Simulation summary

Compound, Symmetry, System, Theory, Remark, Result, experiment
monoclinic GaZr2Te4, P2/m, -, r2SCAN+rVV10, -, nearest neighbours (Zr–Te) 2.91 Å; nearest neighbours (Ga–Te) 3.11 Å, -
orthorhombic SrAl2S4, Cccm, "neutral missing sulfur atom (VS) (site 2 of 2), 28-atom cell, from the pure elements", HSE06, doubtful: it includes the strain energy of another functional's geometry, defect formation energy 3.88 eV, -
orthorhombic DyPdAs, Pnma, -, r2SCAN, -, states at the Fermi level per eV per atom of its element (Dy 5d) 0.030; states at the Fermi level per eV per atom of its element (Pd 4d) 0.007; states at the Fermi level per eV per atom of its element (As 4s) 0.00; states at the Fermi level per eV per atom of its element (As 4p) 0.005, -
triclinic CsPu2O8, P1, -, r2SCAN, -, energy of formation -2.11 eV per atom, -
Sr3Sc2Au2O5Se2, I4/mmm, -, MACE-MPA-0 (machine-learned potential), without LO-TO splitting, top optical phonon 708 cm⁻¹, -
monoclinic K2Na2ThO4, C2/m, -, HSE06, -, calculated least direct gap 3.36 eV; calculated band gap with spin-orbit coupling 3.23 eV; calculated least direct gap with spin-orbit coupling 3.25 eV, -
rhombohedral ZnGaPS, R3m, -, derived from HSE06 and from an estimate of the branch point (r2SCAN+rVV10), -, shifted height of the branch point above the conduction-band bottom -1.752 eV, -
Fe2Mo2O7(SeO3)2·H2O, C2/c, -, r2SCAN+U, -, volume 12.4 Å³ per atom, "volume 12.29 Å³/atom (293 K, diffraction)"
Bi2GeTe4, R-3m, -, HSE06 + SOC, -, undoped conductivity over relaxation time (300 K) 0.17 ×10¹⁸ per Ω m s; undoped conductivity over relaxation time (600 K) 1.2 ×10¹⁸ per Ω m s; undoped conductivity over relaxation time (900 K) 3.2 ×10¹⁸ per Ω m s, -
orthorhombic CuAuAl2, Pmm2, -, r2SCAN, -, plasma frequency 6.30 eV; rms Fermi velocity 9.54 ×10⁵ m/s; resistivity times mean free path 12.5 ×10⁻¹⁶ Ω m²; lowest plasma frequency 5.90 eV; highest plasma frequency 6.75 eV; resistivity times mean free path along best axis 11.3 ×10⁻¹⁶ Ω m², -
Ti3Ni2Si4, C2/m, -, HSE06, -, calculated band gap 0.00 eV, -
hexagonal Ba2Zn2GeSn, P-6m2, -, TASK, -, density of states within about 0.2 eV of the Fermi level 0.153 states/eV per atom, -
Sr2F5, Ibam, -, r2SCAN, -, shear modulus 38.5 GPa; Young's modulus 98.7 GPa; Poisson ratio 0.28; density 4.58 g/cm³; hydrostatic bulk modulus 73.6 GPa; universal anisotropy index 0.16, -
tetragonal CaCu2As2, I4/mmm, -, SCAN, -, density of states within about 0.2 eV of the Fermi level 0.344 states/eV per atom, -
trigonal HfTaSnTe6, P3m1, -, rev-vdW-DF2, -, energy of formation -0.37 eV per atom, -
monoclinic Zn7Ga5, C2/m, -, r2SCAN, -, "electrons per atom (filled shells, Zn 3d) 10; band centre from the Fermi level (filled shells, Zn 3d) -7.90 eV; electrons per atom (filled shells, Ga 4s) 1.5; band centre from the Fermi level (filled shells, Ga 4s) -6.23 eV; electrons per atom (filled shells, Ga 4p) 2.7; band centre from the Fermi level (filled shells, Ga 4p) -4.18 eV", -
YbMn2Ge2, I4/mmm, -, r2SCAN, -, volume 18.2 Å³ per atom, volume 17.89 Å³/atom (diffraction)
hcp Mg, -, -, r2SCAN, -, density 1.79 g/cm³; cohesive energy 1.71 eV/atom; states at Fermi level 0.365 per eV per atom, "density 1.74 g/cm³ (HCP, 298 K), cohesive energy 1.53 eV per atom (sublimation energy)"
Ba2Cd(BO3)2, C2/m, -, r2SCAN, -, calculated least direct gap 3.96 eV, -
hexagonal BaTe, P6_3/mmc, -, r2SCAN+rVV10, -, energy above hull 81 meV/atom; cohesive energy 4.40 eV/atom; density 5.04 g/cm³; formation energy with spin-orbit coupling -2.026 eV/atom, "BaTe (Fm-3m): cohesive energy 707 kJ/mol, or 3.66 eV per atom (heats of formation), formation enthalpy -269.6 kJ/mol, or -1.397 eV/atom; BaTe (phase not stated): density 5.13 g/cm³ (cubic)"
Ca2NiRhZn, Imm2, -, r2SCAN, -, plasma frequency 4.18 eV; rms Fermi velocity 5.55 ×10⁵ m/s; resistivity times mean free path 16.2 ×10⁻¹⁶ Ω m²; lowest plasma frequency 3.48 eV; highest plasma frequency 4.64 eV; resistivity times mean free path along best axis 14.1 ×10⁻¹⁶ Ω m², -
cubic Zn2Ti3O8, -, titanium interstitial (Ti_i), r2SCAN with HSE06 band edges, further charges may be stable, transition level above valence band (+4/+3) 3.05 eV; transition level below conduction band (+4/+3) 1.37 eV; transition level above valence band (+3/+2) 3.34 eV; transition level below conduction band (+3/+2) 1.08 eV; transition level above valence band (+2/+1) 4.20 eV, -
Ba3Mn2S7, I4/mmm, -, r2SCAN, -, net moment 0.52 μB per atom, -
orthorhombic SrNiGa2, Cmcm, -, r2SCAN, -, energy of formation -0.49 eV per atom, -